Formula	Space group	Case	Method	Remark	Result	observed
Sb2TeSe2	R3m, rhombohedral	-	r2SCAN+rVV10	-	mean atomic volume 29 Å3/atom	volume = 28.79 Å³/atom (diffraction)
AgPbBiSe3	P21/m	-	r2SCAN+rVV10	-	Bi quadrupolar coupling magnitude 38.4 MHz; frequency of the uppermost Bi NQR line 6.31 MHz	-
ferroelectric orthorhombic hafnium oxide	-	fluorine dopant on an oxygen site (F(O)), on the 4a site, fractional coordinates 0.13, 0.43, 0.36	DD-RSH-CAM	further charges may be stable	(+/-) defect level above the top of the valence band 6.22 eV; (+/-) defect level below the bottom of the conduction band 0.97 eV	-
Ti4AlSb	C2/m	(110) surface, 13.6 Å film	PBEsol	-	surface formation energy 2.1 J/m2	-